Calculated properties

As measured, Ru2Si3 (Pbcn) has a = 10.991, b = 8.905, c = 5.495 Å (diffraction, on the paper's own axes). Calculations on Ru2Si3 (Pbcn) with r2SCAN+D4 yield a cell length a of 11.050 Å, a b-axis length of 8.926 Å and a c-axis lattice parameter of 5.521 Å.
With r2SCAN+D3(BJ), we obtain for Sc2Si4O11 (P-1) (at 3 GPa) a cell length a of 5.232 Å, a b-axis length of 5.252 Å, a c-axis lattice parameter of 9.557 Å, a D_calc of 2.710 g/cm3, an average distance from each atom to its closest neighbor of 1.657 Å and a shortest center-to-vertex distance in the O coordination polyhedron of 1.614 Å.
Calculations on Y4AsP2Sb (Cmmm) with r2SCAN yield a cell length a of 8.296 Å, a b-axis length of 11.72 Å, a c-axis lattice parameter of 4.132 Å, a D_calc of 5.078 g/cm3 and an average distance from each atom to its closest neighbor of 2.897 Å.
With r2SCAN, we obtain for CsCdBi (P4/nmm) a cell length a of 5.093 Å, a c-axis lattice parameter of 9.099 Å, a D_calc of 6.393 g/cm3, an average distance from each atom to its closest neighbor of 3.331 Å, a shortest center-to-vertex distance in the Cd coordination polyhedron of 3.068 Å and a d_max from Cd to its first coordination shell of 3.068 Å.
Calculations on WMo3Se4Te4 (P3m1) with r2SCAN+rVV10 yield a cell length a of 3.415 Å, a c-axis lattice parameter of 27.37 Å, a D_calc of 7.799 g/cm3 and an average distance from each atom to its closest neighbor of 2.627 Å.
With r2SCAN+D3(BJ), we obtain for CuBiSeTe (R-3m) a cell length a of 4.212 Å, a c-axis lattice parameter of 41.47 Å, a D_calc of 7.491 g/cm3 and an average distance from each atom to its closest neighbor of 2.716 Å.
Calculations on SrMgIrGe2 (I-4m2) with r2SCAN yield a cell length a of 4.231 Å and a c-axis lattice parameter of 11.28 Å.
Calculations on substitutional Hg on the Zn site in CsAuZnTe2 (C2/m) (1/6 substitution) with r2SCAN yield a cell length a of 6.811 Å, a b-axis length of 14.58 Å, a c-axis lattice parameter of 7.185 Å, a mean dopant-site bond length (CN = 4) of 2.863 Å and a ΔV_atom/V_atom of 1.538 %.
Calculations on Al2BAs3 (I-4m2) (at 2 GPa) with r2SCAN yield a cell length a of 3.746 Å, a c-axis lattice parameter of 16.49 Å, a D_calc of 4.155 g/cm3, an average distance from each atom to its closest neighbor of 2.289 Å, a shortest center-to-vertex distance in the As coordination polyhedron of 2.188 Å and a d_max from As to its first coordination shell of 2.405 Å.
When Nb2GaC (P63/mmc) is measured, the density is 7.73 g/cm³ (theoretical density from lattice parameters). Calculations on Nb2GaC (R3m) with r2SCAN yield a cell length a of 3.115 Å, a c-axis lattice parameter of 20.57 Å, a D_calc of 7.709 g/cm3 and an average distance from each atom to its closest neighbor of 2.343 Å.
Calculations on substitutional Cu on the Ni site in YNiSi (I41md) (1/10 substitution) with r2SCAN yield a cell length a of 3.997 Å, a c-axis lattice parameter of 13.60 Å, a mean dopant-site bond length (CN = 3) of 2.336 Å and a ΔV_atom/V_atom of 0.392 %.
With PBEsol, we obtain for CrNbCN (P4/mmm) (biaxially strained by +2.4% in the (001) plane) a cell length a of 3.149 Å, a c-axis lattice parameter of 4.157 Å, a D_calc of 6.883 g/cm3, an average distance from each atom to its closest neighbor of 2.079 Å, a shortest center-to-vertex distance in the C coordination polyhedron of 2.079 Å and a d_max from C to its first coordination shell of 2.227 Å.